DFT results

compound, space group, system, theory, remark, result, experiment
CrB-type nickel monoboride, -, -, r²SCANh, -, volume per atom 7.8 Å3/atom, volume = 8.02 Å³/atom (diffraction)
LaRu2Al2B, P4/mmm, -, r2SCAN meta-GGA, -, Tc (μ* = 0.10) 0.00 K; Tc (μ* = 0.16) 0.00 K, -
In2Ga3As5, Imm2, -, revTPSS, doubtful: the gap is so narrow that the bands may be crossed or inverted, computed minimum direct energy gap 0.101 eV, "Ga0.6In0.4As (alloy, F-43m): band gap = 0.9 eV (polycrystal, direct, n-type, extrapolated to 0 K, optical absorption)"
SrCa3F8, Pm-3m, -, r2SCAN meta-GGA, -, r²SCAN bandgap excluding SOC 7.78 eV, -
Tl2SnVF6, Pmmn, -, r²SCAN+U, -, local magnetic moment on V 2.23 μ_B, -
RbAg2VO4, I-42m, -, r2SCAN meta-GGA, -, average Bader charge of Rb 0.85 e; average Bader charge of Ag 0.67 e; average Bader charge of V 2.22 e; average Bader charge of O -1.10 e, -
zinc-blende gallium arsenide, -, complex formed by an arsenic-on-gallium antisite and an arsenic-on-gallium antisite (As_Ga–As_Ga), HSE06 hybrid DFT, the host may rearrange around As_Ga–As_Ga(0), magnetic moment (q = 0) 0 μ_B, -
PtPTe, Pbcn, -, r²SCAN+rVV10, -, distance to the convex hull 196 meV per atom; crystal binding energy relative to isolated atoms 4.47 eV atom⁻¹; crystallographic density Dx 8.60 g cm⁻³; E_form (SOC) -0.388 eV atom⁻¹, -
InGa4, I4/mmm, -, r2SCAN meta-GGA, -, width of the photon-energy range with hyperbolic dispersion 0.00 eV; average interband contribution to Im(ε) in the 800–2500 nm range 63, -
La2Cu2Si, C2/m, -, r2SCAN meta-GGA, -, electron occupation of the 5d subshell per lanthanum atom 2.2; La 5d-band center vs. EF (occupied states) -1.94 eV; electron occupation of the 4f subshell per lanthanum atom 0.2; La 4f-band center vs. EF (occupied states) -1.56 eV; electron occupation of the 3d subshell per copper atom 9.7; Cu 3d-band center vs. EF (occupied states) -3.22 eV, -
NaSrAs, F-43m, -, DFT (PBEsol), -, lowest zone-centre optic mode frequency (negative when imaginary) 148.2 cm⁻¹; average high-frequency dielectric constant 6.547; long-wavelength index of refraction (isotropic average) 2.559; optical anisotropy Δn (ne − no) 0.000, -
Li2CoOF3, P41, -, r²SCAN+U, -, Vzz(Co) 10.5 ×10²¹ V/m²; Co quadrupolar asymmetry parameter ηQ 0.58; Co NQCC (absolute value) 106 MHz; highest pure quadrupole resonance frequency of cobalt 22.0 MHz; Vzz(O) 3.37 ×10²¹ V/m²; O quadrupolar asymmetry parameter ηQ 0.54, -